r2SCAN meta-GGA predicts that ZrPu3Ca4N8 (No. 166) has an electrons per atom (filled shells, N 2p) of 4.2.
a hybrid's calculation of manganese's light (HSE06 ΔSCF on r2SCAN+U's structure, scaled to measurement) predicts that Ca(BF4)2 (calcium tetrafluoroborate) (No. 62) has an energy of Mn²⁺'s emission of 2.55 eV.
r2SCAN+U gives VTaLi4O6 (No. 5) an electrons per atom (filled shells, Ta 5d) of 2.4, a band centre from the valence band top (filled shells, Ta 5d) of -5.61 eV, an electrons per atom (filled shells, V 3d) of 3.2, a band centre from the valence band top (filled shells, V 3d) of -2.35 eV, an electrons per atom (filled shells, O 2p) of 5.1 and a band centre from the valence band top (filled shells, O 2p) of -4.06 eV.
r2SCAN and r2SCAN+rVV10 predicts that Hg2MgS3 (No. 36) has a largest Pockels coefficient of 9.70 pm/V, a largest n3r of 155 pm/V and a largest n3r over the permittivity along the field of 10.9 pm/V.
r2SCAN meta-GGA gives AuGeTeO6 (No. 15) a mean Bader basin volume (Au) of 18.6 Å³, a mean Bader basin volume (Ge) of 6.2 Å³, a mean Bader basin volume (Te) of 8.7 Å³ and a mean Bader basin volume (O) of 12.8 Å³.
r2SCAN meta-GGA gives Y4CaS7 (No. 8) a mean electron mass of 0.65 m_e.
r2SCAN meta-GGA gives Cu4Mg2Ca3 (No. 12) an absorption of a small sphere in water (400 to 700 nm) of 37 μm²/μm³ and an absorption of a small sphere in water (700 to 1350 nm) of 3.8 μm²/μm³.
r2SCAN+U gives Sn3MnCsO8 (No. 1) a sizes of spin moments (with spin-orbit coupling, Mn) of 3.35 μB.
r2SCAN meta-GGA gives the point defect V_Cu[0] in CuCo3Nb2 (No. 166) (24-site supercell) a mean outward shift of the defect site's first shell of neighbours of -0.114 Å and a largest shift of a host atom of 0.128 Å.
r2SCAN with HSE06 band edges gives the point defect C_N in beta-Al2Ca3N4 (Wyck. 8f, x/a = 0.12, y/b = 0.32, z/c = 0.02) a zero phonon line (electron capture at charge 0) of 2.26 eV.
RPA+ on HSE06's orbitals gives O migration by the vacancy mechanism in CaF2 (fluorite-type, on F's site, paired with a vacancy of F, charge 0) (remark: this method missed its lab check) a migration barrier (in all three dimensions) of 1.02 eV.
r2SCAN+SOC gives W2SiC (No. 44) an energy of formation of 0.30 eV/atom.
r2SCAN meta-GGA gives Sn3MgLa2Sr2O12(-112) surface (No. 1) a surface energy of 1.35 J/m2.
r2SCAN meta-GGA gives GaNi2Se3 (No. 9) an energy of formation of -0.40 eV/atom.
MACE-MPA-0+D3(BJ) (machine-learned potential) predicts that ordered AlP0.5Sb0.5 (No. 160) has a lowest optical phonon at the zone centre (negative if imaginary) of 47.86 cm⁻¹.
r2SCAN+rVV10 predicts that Ba2SiSe4 (No. 11) has a rms displacement along one axis at 0 K (Ba) of 0.043 Å, a rms displacement along one axis at 0 K (Si) of 0.049 Å and a rms displacement along one axis at 0 K (Se) of 0.048 Å.